DFT results

Q: What does r2SCAN give for CoTiS2 [Pnma]?
A: The energy above hull is 131 meV/atom, the cohesive energy is 4.87 eV/atom, the states at Fermi level is 0.22 per eV per atom, the unenhanced Sommerfeld coefficient is 2.04 mJ/(mol K²) and the density is 4.63 g/cm³.

Task: estimate the r2SCAN result for Zr5Al2Sb [I4/mcm].
Answer: energy above hull 43 meV/atom, cohesive energy 5.33 eV/atom, states at Fermi level 0.97 per eV per atom, unenhanced Sommerfeld coefficient 18.24 mJ/(mol K²), density 6.19 g/cm³ and formation energy with spin-orbit coupling -0.560 eV/atom

Q: What does r2SCAN+U+rVV10 give for NaMnI4 [C2/m]?
A: The energy above hull is 108 meV/atom, the states at Fermi level is 0.41 per eV per atom, the unenhanced Sommerfeld coefficient is 5.82 mJ/(mol K²), the density is 4.66 g/cm³ and the formation energy with spin-orbit coupling is -0.806 eV/atom.

Task: estimate the r2SCAN result for rhombohedral nickel subsulfide (Ni3S2).
Answer: energy above hull 0.0 meV/atom, cohesive energy 4.41 eV/atom, states at Fermi level 0.40 per eV per atom, unenhanced Sommerfeld coefficient 4.75 mJ/(mol K²) and density 6.07 g/cm³
In experiments on Ni3S2 (R32), the cohesive energy is 4.3 eV per atom, the Sommerfeld coefficient is 8.1 mJ/(mol K²) (at low temperatures, by heat-pulse calorimetry) and the density is 5.87 g/cm³ (hexagonal, 298 K).

Q: What does r2SCAN give for La5Ir19P12 [P-62m, no. 189]?
A: The energy above hull is 42 meV/atom, the cohesive energy is 6.28 eV/atom, the states at Fermi level is 0.40 per eV per atom, the unenhanced Sommerfeld coefficient is 33.8 mJ/(mol K²), the density is 13.76 g/cm³ and the formation energy with spin-orbit coupling is -0.826 eV/atom.

Q: What does r2SCAN give for ErCoGe [Pnma]?
A: The energy above hull is 0.0 meV/atom, the states at Fermi level is 0.39 per eV per atom, the unenhanced Sommerfeld coefficient is 2.76 mJ/(mol K²), the density is 9.62 g/cm³ and the net moment without 4f moments is 0.00 μB per formula unit.

Q: What does r2SCAN give for Ti4TaPt5 [P4/mmm, no. 123]?
A: The energy above hull is 14 meV/atom, the cohesive energy is 6.44 eV/atom, the states at Fermi level is 0.56 per eV per atom, the unenhanced Sommerfeld coefficient is 13.2 mJ/(mol K²), the density is 14.42 g/cm³ and the formation energy with spin-orbit coupling is -0.922 eV/atom.

Task: estimate the r2SCAN result for Ti5NiSn2 [Pm, no. 6].
Answer: energy above hull 96 meV/atom, cohesive energy 4.64 eV/atom, states at Fermi level 0.49 per eV per atom, unenhanced Sommerfeld coefficient 9.28 mJ/(mol K²), density 6.46 g/cm³ and formation energy with spin-orbit coupling -0.312 eV/atom

Q: What does r2SCAN give for VMnRuPt [Pmmm, no. 47]?
A: The energy above hull is 137 meV/atom, the cohesive energy is 5.38 eV/atom, the states at Fermi level is 1.04 per eV per atom, the unenhanced Sommerfeld coefficient is 9.76 mJ/(mol K²), the density is 11.91 g/cm³ and the formation energy with spin-orbit coupling is -0.405 eV/atom.

Task: estimate the r2SCAN result for Zr6NiSe2 [P-62m, no. 189].
Answer: energy above hull 14 meV/atom, cohesive energy 5.68 eV/atom, states at Fermi level 0.49 per eV per atom, unenhanced Sommerfeld coefficient 10.53 mJ/(mol K²) and density 7.25 g/cm³

Task: estimate the r2SCAN result for Y2HfZrP4 [P2/m, no. 10].
Answer: energy above hull 18 meV/atom, cohesive energy 5.90 eV/atom, states at Fermi level 0.38 per eV per atom, unenhanced Sommerfeld coefficient 7.12 mJ/(mol K²), density 5.86 g/cm³ and formation energy with spin-orbit coupling -1.668 eV/atom

Q: What does r2SCAN give for YAg5Al7 [Imm2]?
A: The energy above hull is 7 meV/atom, the cohesive energy is 3.54 eV/atom, the states at Fermi level is 0.24 per eV per atom, the unenhanced Sommerfeld coefficient is 7.4 mJ/(mol K²) and the density is 5.98 g/cm³.

Q: What does r2SCAN give for Nb4Ru4Ir5 [I4/m, no. 87]?
A: The energy above hull is 84 meV/atom, the cohesive energy is 7.08 eV/atom, the states at Fermi level is 0.55 per eV per atom, the unenhanced Sommerfeld coefficient is 17.0 mJ/(mol K²), the density is 14.71 g/cm³ and the formation energy with spin-orbit coupling is -0.419 eV/atom.

Task: estimate the r2SCAN result for Ti2CP [P6_3/mmc, no. 194].
Answer: energy above hull 20 meV/atom, cohesive energy 6.22 eV/atom, states at Fermi level 0.61 per eV per atom, unenhanced Sommerfeld coefficient 5.72 mJ/(mol K²) and density 4.57 g/cm³

Q: What does r2SCAN give for CaYbAgSi3 [Fmmm]?
A: The energy above hull is 0.0 meV/atom, the cohesive energy is 4.05 eV/atom, the states at Fermi level is 0.35 per eV per atom, the unenhanced Sommerfeld coefficient is 4.98 mJ/(mol K²), the density is 5.41 g/cm³ and the formation energy with spin-orbit coupling is -0.556 eV/atom.

Q: What does r2SCAN give for Ni2NbAl [P6_3/mmc, no. 194]?
A: The energy above hull is 0.0 meV/atom, the cohesive energy is 5.30 eV/atom, the states at Fermi level is 0.51 per eV per atom, the unenhanced Sommerfeld coefficient is 4.84 mJ/(mol K²) and the density is 7.35 g/cm³.
As measured, Ni2NbAl (Fm-3m) has a Sommerfeld coefficient of 11.04 mJ/(mol K²).

Q: What does r2SCAN give for ZrTaC2 [R-3m, no. 166]?
A: The energy above hull is 0.0 meV/atom, the cohesive energy is 8.12 eV/atom, the states at Fermi level is 0.27 per eV per atom, the unenhanced Sommerfeld coefficient is 2.60 mJ/(mol K²), the density is 10.26 g/cm³ and the formation energy with spin-orbit coupling is -0.893 eV/atom.

Task: estimate the r2SCAN result for Pd6Ge2Si [P-62m, no. 189].
Answer: energy above hull 0.0 meV/atom, cohesive energy 4.71 eV/atom, states at Fermi level 0.21 per eV per atom, unenhanced Sommerfeld coefficient 4.50 mJ/(mol K²) and density 10.2 g/cm³

Q: What does r2SCAN give for U2RhIn8 [P4/mmm, no. 123]?
A: The energy above hull is 0.0 meV/atom, the cohesive energy is 3.61 eV/atom, the states at Fermi level is 0.41 per eV per atom, the unenhanced Sommerfeld coefficient is 10.4 mJ/(mol K²), the density is 9.49 g/cm³ and the formation energy with spin-orbit coupling is -0.376 eV/atom.
Experiment gives it a Sommerfeld coefficient of 94.1 mJ/(mol K²) (in the antiferromagnetic state, from 1 to 10 K, by specific heat, on a single crystal).

Task: estimate the r2SCAN result for Sc4CoGe8 [Pmm2, no. 25].
Answer: energy above hull 39 meV/atom, cohesive energy 4.53 eV/atom, states at Fermi level 0.41 per eV per atom, unenhanced Sommerfeld coefficient 12.6 mJ/(mol K²) and density 5.90 g/cm³

Task: estimate the r2SCAN+U+rVV10 result for KCo2MnCl8 [R-3, no. 148].
Answer: energy above hull 92 meV/atom, states at Fermi level 0.55 per eV per atom, unenhanced Sommerfeld coefficient 15.5 mJ/(mol K²) and density 2.87 g/cm³

Task: estimate the r2SCAN result for Mg3Ag4 [I4/mmm, no. 139].
Answer: energy above hull 9 meV/atom, cohesive energy 2.55 eV/atom, states at Fermi level 0.27 per eV per atom, unenhanced Sommerfeld coefficient 4.48 mJ/(mol K²) and density 6.69 g/cm³

Q: What does r2SCAN give for Na4Ce3ThS8 [R-3m, no. 166]?
A: The energy above hull is 24 meV/atom, the cohesive energy is 4.90 eV/atom, the states at Fermi level is 0.60 per eV per atom, the unenhanced Sommerfeld coefficient is 22.6 mJ/(mol K²), the density is 4.21 g/cm³ and the formation energy with spin-orbit coupling is -2.035 eV/atom.

Task: estimate the r2SCAN+rVV10 result for Bi2SbAs [R3m, no. 160].
Answer: energy above hull 59 meV/atom, cohesive energy 2.71 eV/atom, states at Fermi level 0.16 per eV per atom, unenhanced Sommerfeld coefficient 1.48 mJ/(mol K²), density 7.99 g/cm³ and formation energy with spin-orbit coupling 0.067 eV/atom